Calculated properties

We ran HSEsol on ordered Ga$_{0.75}$Al$_{0.25}$Sb (#38) (+1.2% uniaxial strain along [001]) and found that its calculated band gap is 0.95 eV.
We ran r2SCAN+rVV10 on Ge$_2$MoO$_7$ (#14) and found that its calculated band gap is 1.74 eV.
When SnSb$_4$Se$_7$ (#164) is calculated with r2SCAN+rVV10, the calculated band gap is 0.18 eV.
When Y$_5$NiSe$_4$ (#87) is calculated with DFT-LDA, the calculated band gap is 0.00 eV.
When CaPbMo$_2$O$_8$ (#82) is calculated with HSE06 hybrid DFT, the calculated band gap is 4.11 eV.
We ran DSH on CuAu-ordered GaAs$_{0.5}$P$_{0.5}$ and found that its calculated band gap is 1.96 eV. Experiment gives GaAs0.5P0.5 (alloy, F-43m) a band gap of 2.0 eV (300 K).
We ran HSE06 hybrid DFT on Cs$_2$LaBiS$_4$ (#10) and found that its calculated band gap is 2.57 eV.
We ran HSE06 hybrid DFT on TlGeAsO$_6$ (#163) and found that its calculated band gap is 2.50 eV.
We ran HSE06 hybrid DFT on CdMnIn$_4$S$_8$ (#81) and found that its calculated band gap is 2.58 eV.
When ordered Mg$_{0.6}$Hg$_{0.4}$Se (#160) (on the lattice of Cd3Hg2Se5) is calculated with HSE12, the calculated band gap is 1.45 eV.
When Ra2BiTaO6 (C2/m) is calculated with HSE06 hybrid DFT, the calculated band gap is 3.79 eV.
We ran BEEF-vdW on LuFe2O4 (R-3m) and found that its calculated band gap is 0.00 eV. Experiment gives it a band gap of 0.5 eV (optical spectroscopy).
We ran HSE12s on MgYCu$_4$ (#216) and found that its calculated band gap is 0.00 eV.
When CaMg$_2$Bi$_2$ (#164) is calculated with HSE06 hybrid DFT, the calculated band gap is 1.13 eV.
When orthorhombic NiGe (+1% uniaxial strain along [001]) is calculated with HSE06 hybrid DFT, the calculated band gap is 0.00 eV.
When anti-ReO3 Cu$_3$N (+1.6% biaxial strain in the (110) plane, other dimensions held) is calculated with LC-ωPBE, the calculated band gap is 4.99 eV. In the lab, unstrained Cu3N (Pm-3m) shows a band gap of 1.75 eV.
We ran HSE06 hybrid DFT on NiAl$_2$Br$_8$ (#15) and found that its calculated band gap is 3.53 eV.
We ran HISS+SOC on CaLa$_2$Pt$_2$ (#127) and found that its calculated band gap is 0.00 eV.
When Ta$_2$AlSe$_2$ (#166) is calculated with rev-vdW-DF2, the calculated band gap is 0.00 eV.
We ran HSE06 hybrid DFT on KTl2Br4 (P2/m) and found that its calculated band gap is 0.60 eV.
When MoRu (#166) (on the lattice of MoAg) is calculated with HSE06 hybrid DFT, the calculated band gap is 0.00 eV. Experimentally, unstrained Mo0.5Ru0.5 (alloy) has a band gap of 0 eV (a metal, no gap).
We ran r2SCAN meta-GGA on ScNiZn$_2$ (#63) and found that its calculated band gap is 0.00 eV.
When FrLi3S2 (P-3m1) is calculated with DFT (PBEsol), the calculated band gap is 2.45 eV.
We ran HSE06 hybrid DFT on C$_{12}$H$_4$Cl$_8$CrN$_2$ (#15) and found that its calculated band gap is 2.12 eV.
When SiAs (#160) is calculated with HSE06 hybrid DFT, the calculated band gap is 0.93 eV. In the lab, SiAs (C2/m) shows a band gap of 1.45 eV (powder, diffuse reflectance).
When RbCd$_4$P$_3$ (#166) is calculated with HSE06 hybrid DFT, the calculated band gap is 0.60 eV.
We ran HSE06 hybrid DFT on BaZnAsH (#156) and found that its calculated band gap is 1.83 eV.
We ran vdW-DF-C09 on wurtzite CdS (#186) (+2% uniaxial strain along [11-20]) and found that its calculated band gap is 1.18 eV. As measured, unstrained CdS (P63mc) has a band gap of 2.4 eV (295 K).
We ran r2SCAN+U+rVV10 on K$_2$InVI$_6$ (#146) and found that its calculated band gap is 0.26 eV.
We ran r2SCAN+rVV10 on Ca4LaSe5 (I4/mmm) and found that its calculated band gap is 0.00 eV.
When Al3AsSb2 (P63mc) is calculated with HSE06 hybrid DFT, the calculated band gap is 0.99 eV.
We ran r2SCAN meta-GGA on ZnMn$_4$S$_8$ (#166) and found that its calculated band gap is 0.00 eV.